Computed values

[r2SCAN] ScNb3C2P2 in P3m1, +0.5% uniaxial strain along [1-100]: lattice parameter a = 3.315 Å, length of lattice vector c = 11.81 Å, ρ = 6.067 g cm⁻³, mean NN distance = 2.326 Å, smallest first-neighbour distance of niobium = 2.231 Å, longest Nb bond length in the first coordination shell = 2.261 Å
[r2SCAN+D3(BJ)] As2BiTe3 in P-3m1: lattice parameter a = 4.151 Å, length of lattice vector c = 23.24 Å, ρ = 7.100 g cm⁻³, mean NN distance = 2.901 Å, smallest first-neighbour distance of tellurium = 2.839 Å, longest Te bond length in the first coordination shell = 3.225 Å
[r2SCAN] CoNb15 in Cmmm, under uniaxial strain of +0.8% in the [010] direction: lattice parameter a = 6.514 Å, lattice constant b = 9.442 Å, length of lattice vector c = 9.101 Å, ρ = 8.618 g cm⁻³, mean NN distance = 2.772 Å, smallest first-neighbour distance of niobium = 2.718 Å
[r2SCAN] Mg3Mn3Se4Te2 in P3m1 (remark: not the ground state): lattice parameter a = 4.300 Å, length of lattice vector c = 21.12 Å, ρ = 3.972 g cm⁻³, mean NN distance = 2.589 Å
[r2SCAN+D3] Eu2O2(SO4) (europium oxysulfate) in C2/c: lattice parameter a = 13.795 Å, lattice constant b = 4.168 Å, length of lattice vector c = 8.078 Å, angle β between lattice vectors a and c = 107.40 degrees
[HSE06+D3] C2N2Te in Cmce, P = 4.5 GPa: lattice parameter a = 9.019 Å, lattice constant b = 6.657 Å, length of lattice vector c = 11.83 Å, ρ = 3.360 g cm⁻³, mean NN distance = 1.337 Å, smallest first-neighbour distance of tellurium = 2.073 Å
[SCAN] alpha-beryllium sulfate: lattice parameter a = 4.450 Å, length of lattice vector c = 6.901 Å [measured: a = 4.49, c = 6.9 Å (diffraction)]
[r2SCAN] CoGeNi in Pmc2_1: lattice parameter a = 3.772 Å, lattice constant b = 7.175 Å, length of lattice vector c = 5.021 Å, ρ = 9.299 g cm⁻³, mean NN distance = 2.348 Å, minimum interatomic distance = 2.314 Å